{"compound": "Ba2Pt", "space_group": "R-3m", "method": "r²SCAN+rVV10", "pressure dependence ∂ν_i/∂P of the highest-frequency vibration [cm-1/GPa]": 7.8, "Grüneisen parameter γ_i of the highest-wavenumber mode": 1.00, "lowest mode Grüneisen constant from 50 cm-1 upwards": 0.1, "incompressibility [GPa]": 14}
{"compound": "GdCo3B2", "space_group": "P6/mmm", "method": "r2SCAN meta-GGA", "pressure dependence ∂ν_i/∂P of the highest-frequency vibration [cm-1/GPa]": 5.8, "Grüneisen parameter γ_i of the highest-wavenumber mode": 1.96, "lowest mode Grüneisen constant from 50 cm-1 upwards": 0.65, "incompressibility [GPa]": 202}
{"compound": "clinopyroxene CaFeSi2O6", "method": "r²SCAN+U", "pressure dependence ∂ν_i/∂P of the highest-frequency vibration [cm-1/GPa]": 5.6, "Grüneisen parameter γ_i of the highest-wavenumber mode": 0.60, "incompressibility [GPa]": 112, "expt.": "bulk modulus = 120 GPa (hedenbergite)"}
{"compound": "Cu7Ag", "space_group": "Fm-3m", "method": "r2SCAN meta-GGA", "pressure dependence ∂ν_i/∂P of the highest-frequency vibration [cm-1/GPa]": 3.9, "Grüneisen parameter γ_i of the highest-wavenumber mode": 2.24, "lowest mode Grüneisen constant from 50 cm-1 upwards": 1.7, "incompressibility [GPa]": 151}
{"compound": "Ge2Sb2S5", "space_group": "P-3m1", "method": "r²SCAN+rVV10", "pressure dependence ∂ν_i/∂P of the highest-frequency vibration [cm-1/GPa]": 6.5, "Grüneisen parameter γ_i of the highest-wavenumber mode": 0.51, "lowest mode Grüneisen constant from 50 cm-1 upwards": -0.89, "incompressibility [GPa]": 24}
{"compound": "LaAl4", "space_group": "I4/mmm", "method": "r2SCAN meta-GGA", "pressure dependence ∂ν_i/∂P of the highest-frequency vibration [cm-1/GPa]": 7.2, "Grüneisen parameter γ_i of the highest-wavenumber mode": 1.39, "lowest mode Grüneisen constant from 50 cm-1 upwards": 1.29, "incompressibility [GPa]": 72}
{"compound": "DyNi4Cd", "space_group": "F-43m", "method": "r2SCAN meta-GGA", "pressure dependence ∂ν_i/∂P of the highest-frequency vibration [cm-1/GPa]": 5.0, "Grüneisen parameter γ_i of the highest-wavenumber mode": 2.44, "lowest mode Grüneisen constant from 50 cm-1 upwards": 0.8, "incompressibility [GPa]": 146}
{"compound": "CrF3 (chromium(III) fluoride)", "space_group": "R-3c", "method": "r²SCAN+U", "pressure dependence ∂ν_i/∂P of the highest-frequency vibration [cm-1/GPa]": 0.1, "Grüneisen parameter γ_i of the highest-wavenumber mode": 0.00, "lowest mode Grüneisen constant from 50 cm-1 upwards": -0.01, "incompressibility [GPa]": 39, "expt.": "bulk modulus = 29.2 GPa (high-pressure neutron powder diffraction)"}
{"compound": "filled β-Mn-type Mo3Pd2N", "method": "r2SCAN meta-GGA", "pressure dependence ∂ν_i/∂P of the highest-frequency vibration [cm-1/GPa]": 4.5, "Grüneisen parameter γ_i of the highest-wavenumber mode": 2.39, "lowest mode Grüneisen constant from 50 cm-1 upwards": 1.64, "incompressibility [GPa]": 286, "expt.": "bulk modulus = 333 GPa (cubic, 300 K, high-pressure powder XRD in diamond-anvil cell)"}
{"compound": "TiTc", "space_group": "Pm-3m", "method": "r2SCAN meta-GGA", "pressure dependence ∂ν_i/∂P of the highest-frequency vibration [cm-1/GPa]": 2.1, "Grüneisen parameter γ_i of the highest-wavenumber mode": 1.64, "lowest mode Grüneisen constant from 50 cm-1 upwards": 1.64, "incompressibility [GPa]": 215}
{"compound": "V5Ge3B", "space_group": "P63/mcm", "method": "r2SCAN meta-GGA", "pressure dependence ∂ν_i/∂P of the highest-frequency vibration [cm-1/GPa]": 3.3, "Grüneisen parameter γ_i of the highest-wavenumber mode": 0.72, "incompressibility [GPa]": 134}
{"compound": "GeTe2 (germanium ditelluride)", "space_group": "I-42d", "method": "r²SCAN+rVV10", "pressure dependence ∂ν_i/∂P of the highest-frequency vibration [cm-1/GPa]": -1.2, "Grüneisen parameter γ_i of the highest-wavenumber mode": -0.07, "lowest mode Grüneisen constant from 50 cm-1 upwards": -0.4, "incompressibility [GPa]": 13}
{"compound": "LaInO", "space_group": "P4/nmm", "method": "r2SCAN meta-GGA", "pressure dependence ∂ν_i/∂P of the highest-frequency vibration [cm-1/GPa]": 8.5, "Grüneisen parameter γ_i of the highest-wavenumber mode": 1.14, "lowest mode Grüneisen constant from 50 cm-1 upwards": 0.56, "incompressibility [GPa]": 57}
{"compound": "AgInSe2 (silver indium selenide)", "space_group": "R-3m", "method": "r2SCAN meta-GGA", "pressure dependence ∂ν_i/∂P of the highest-frequency vibration [cm-1/GPa]": 2.7, "Grüneisen parameter γ_i of the highest-wavenumber mode": 1.03, "lowest mode Grüneisen constant from 50 cm-1 upwards": 1.03, "incompressibility [GPa]": 66, "expt.": "AgInSe2 (chalcopyrite, I-42d): bulk modulus = 42 GPa"}
{"compound": "Ca2HfZrN4", "space_group": "P2/m", "method": "r2SCAN meta-GGA", "pressure dependence ∂ν_i/∂P of the highest-frequency vibration [cm-1/GPa]": 3.6, "Grüneisen parameter γ_i of the highest-wavenumber mode": 1.01, "lowest mode Grüneisen constant from 50 cm-1 upwards": 0.86, "incompressibility [GPa]": 178}
{"compound": "TeS", "space_group": "P1", "method": "r²SCAN+rVV10", "pressure dependence ∂ν_i/∂P of the highest-frequency vibration [cm-1/GPa]": -5.7, "Grüneisen parameter γ_i of the highest-wavenumber mode": -0.22, "lowest mode Grüneisen constant from 50 cm-1 upwards": -0.38, "incompressibility [GPa]": 16}
{"compound": "CrB-type ZrAl", "method": "r2SCAN meta-GGA", "pressure dependence ∂ν_i/∂P of the highest-frequency vibration [cm-1/GPa]": 5.0, "Grüneisen parameter γ_i of the highest-wavenumber mode": 1.45, "lowest mode Grüneisen constant from 50 cm-1 upwards": 1.0, "incompressibility [GPa]": 114}
{"compound": "NdB4 (neodymium tetraboride)", "space_group": "P4/mbm", "method": "r2SCAN meta-GGA", "pressure dependence ∂ν_i/∂P of the highest-frequency vibration [cm-1/GPa]": 8.5, "Grüneisen parameter γ_i of the highest-wavenumber mode": 1.36, "lowest mode Grüneisen constant from 50 cm-1 upwards": 0.47, "incompressibility [GPa]": 180}
{"compound": "Sc6Pd7Al16", "space_group": "Fm-3m", "method": "r2SCAN meta-GGA", "pressure dependence ∂ν_i/∂P of the highest-frequency vibration [cm-1/GPa]": 4.8, "Grüneisen parameter γ_i of the highest-wavenumber mode": 1.60, "lowest mode Grüneisen constant from 50 cm-1 upwards": 1.2, "incompressibility [GPa]": 123}
{"compound": "Ba2ZnAs2", "space_group": "Ibam", "method": "r²SCAN+rVV10", "pressure dependence ∂ν_i/∂P of the highest-frequency vibration [cm-1/GPa]": 6.5, "Grüneisen parameter γ_i of the highest-wavenumber mode": 1.44, "lowest mode Grüneisen constant from 50 cm-1 upwards": 0.2, "incompressibility [GPa]": 43}
{"compound": "Y2HfO5", "space_group": "Cmcm", "method": "r2SCAN meta-GGA", "pressure dependence ∂ν_i/∂P of the highest-frequency vibration [cm-1/GPa]": 6.0, "Grüneisen parameter γ_i of the highest-wavenumber mode": 1.29, "lowest mode Grüneisen constant from 50 cm-1 upwards": -7.8, "incompressibility [GPa]": 153}
{"compound": "ilmenite-type ZnSiO3", "space_group": "R-3", "method": "r2SCAN meta-GGA", "pressure dependence ∂ν_i/∂P of the highest-frequency vibration [cm-1/GPa]": 3.8, "Grüneisen parameter γ_i of the highest-wavenumber mode": 1.00, "lowest mode Grüneisen constant from 50 cm-1 upwards": 0.68, "incompressibility [GPa]": 210, "expt.": "bulk modulus = 216 GPa (ilmenite, static compression XRD)"}
{"compound": "orthorhombic perovskite PZO", "space_group": "Pbam", "method": "r2SCAN meta-GGA", "pressure dependence ∂ν_i/∂P of the highest-frequency vibration [cm-1/GPa]": 5.7, "Grüneisen parameter γ_i of the highest-wavenumber mode": 0.89, "incompressibility [GPa]": 123, "expt.": "bulk modulus = 154 GPa (orthorhombic (I), K0' fixed at 4, Birch-Murnaghan fit, X-ray diffraction)"}
{"compound": "CuFe2Rh3S8", "space_group": "R3m", "method": "r2SCAN meta-GGA", "pressure dependence ∂ν_i/∂P of the highest-frequency vibration [cm-1/GPa]": 6.0, "Grüneisen parameter γ_i of the highest-wavenumber mode": 1.54, "lowest mode Grüneisen constant from 50 cm-1 upwards": -0.1, "incompressibility [GPa]": 105}